Calculated properties

1. ThSbN (space group I4/mmm): r2SCAN+rVV10 volume 23 Å³ per atom
2. PtIrBa₂Br (space group P-6m2): r2SCAN+rVV10 volume 30 Å³ per atom
3. AlIn₃P₄ (space group P-4m2): GFN1-xTB (tight binding) volume 25 Å³ per atom
4. Sr (space group Fm-3m): r²SCAN volume 57 Å³ per atom [expt.: volume 56.32 Å³/atom (diffraction)]
5. ThSeS (space group P-62m): r2SCAN+rVV10 volume 23 Å³ per atom
6. TiRuP (space group Pnma): r2SCAN+rVV10 volume 14 Å³ per atom
7. Ir₂LaSi₂ (space group I4/mmm): LDA volume 17 Å³ per atom [expt.: volume 17.18 Å³/atom (diffraction)]
8. CoTaB₂ (space group Pnma): r²SCAN volume 9 Å³ per atom
9. Y₂ONCl (space group I-4m2): r2SCAN+D4 volume 19 Å³ per atom
10. PdBaSb (space group P-6m2): r²SCAN volume 30 Å³ per atom
11. FeLi₂SiO₄ (space group P2/c): r2SCAN+U volume 8 Å³ per atom [expt.: FeLi2SiO4 (Pmn21): volume 10.44 Å³/atom (diffraction)]
12. β-C₂H₂O₄: r2SCAN+D4 volume 9 Å³ per atom [expt.: volume 9.81 Å³/atom (298 K, diffraction)]
13. FeNa₄O₂F₃ (space group R-3m): r2SCAN+U volume 11 Å³ per atom
14. HfK₂O₃ (space group Cmc2₁): r2SCAN+rVV10 volume 17 Å³ per atom
15. TaHf₂C₃ (space group P-3m1): GGA-PBE volume 12 Å³ per atom
16. Mg2TeI2 (space group R-3m): r2SCAN+rVV10 volume 31 Å³ per atom
17. B2 AuSc: GGA-PBEsol volume 19 Å³ per atom [expt.: volume 19.14 Å³/atom (diffraction)]
18. Mo₃ScB₆ (space group Amm2): r²SCAN volume 10 Å³ per atom
19. RhTaTe₂ (space group P3m1): r2SCAN+rVV10 volume 26 Å³ per atom
20. FeAgO₃ (space group P4/mbm): r²SCAN volume 10 Å³ per atom
21. InAlNSb (space group R3m): GGA-PBE volume 22 Å³ per atom
22. galena (PbS) (space group Fm-3m): GGA-PBE volume 27 Å³ per atom [expt.: volume 26.06 Å³/atom (250 K, diffraction)]
23. Cd₄AuKAs₂ (space group R-3m): GGA-PBE volume 27 Å³ per atom
24. RhIr₃ (space group C2/m): GGA-PBEsol volume 14 Å³ per atom